First-principles data

Ta2NbZn [P2_1/m, monoclinic]; r2SCAN meta-GGA; computed E_gap: 0.00 eV
Cd3Be2Se5 [Imm2, orthorhombic]; HSE06 hybrid DFT; computed E_gap: 2.23 eV
SnO [I4/m, tetragonal]; HSE06 hybrid DFT; computed E_gap: 1.62 eV; vs experiment: SnO (P4/nmm): band gap = 0.7 eV
AuAlO2 [Pna21]; r2SCAN meta-GGA; computed E_gap: 2.11 eV
C5H3Cl2HgI2P [C2/c, monoclinic]; HSE06+D3(BJ); computed E_gap: 2.89 eV
C7H18N2O6 [P2_1, monoclinic]; HSE06 hybrid DFT; computed E_gap: 5.43 eV
Rb2PmPuO6 [Fm-3m, cubic]; HSE06 hybrid DFT (remark: 4f levels left out); computed E_gap: 3.21 eV
Cs2Sc2PaTe6 [C2/m]; HSE06 hybrid DFT; computed E_gap: 1.69 eV
Sr2Eu2As2O [I4/mmm, tetragonal]; HSE06 hybrid DFT; computed E_gap: 0.55 eV
PdTe2 [P-3m1, trigonal], -1.5% biaxial strain in the (10-10) plane; DFT-LDA; computed E_gap: 0.00 eV; vs experiment: unstrained PdTe2 (P-3m1): band gap = 0 eV (a metal, no gap)
HgZnTeSe [R3m, rhombohedral], start: HSE06; GW (G0W0 from HSE06); computed E_gap: 0.94 eV
PbZnSe2 [Cm, monoclinic], on the lattice of CdZnSe2; HSE06 hybrid DFT; computed E_gap: 1.89 eV
VO(AsO4) [Cc, monoclinic]; HSE06 hybrid DFT; computed E_gap: 3.66 eV
Hf2TiW3C2 [P3m1, trigonal], +2.25% biaxial strain in the (0001) plane; r2SCAN meta-GGA; computed E_gap: 0.00 eV
Zr3As2P [P-3m1]; r2SCAN meta-GGA; computed E_gap: 0.00 eV
SrGaS3 [P-1]; r2SCAN meta-GGA; computed E_gap: 2.74 eV